Hg₆Mg₂SeSTe₆ (Pm) was studied in DFT (r2SCAN), where its average volume per atom equals 32.7 Å³/atom.
ScIn3Se6 (R3m) was studied in r2SCAN+D3(BJ), where its average volume per atom equals 25.2 Å³/atom.
Li5Sc2Ti6C3 (R-3m) was studied in DFT (r2SCAN), where its average volume per atom equals 17.0 Å³/atom.
Experimentally, Cu2As (P4/nmm) has a volume of 14.21 Å³/atom (diffraction). Cu2As (Fm-3m) was studied in hybrid DFT (HSE06), where its average volume per atom equals 15.4 Å³/atom.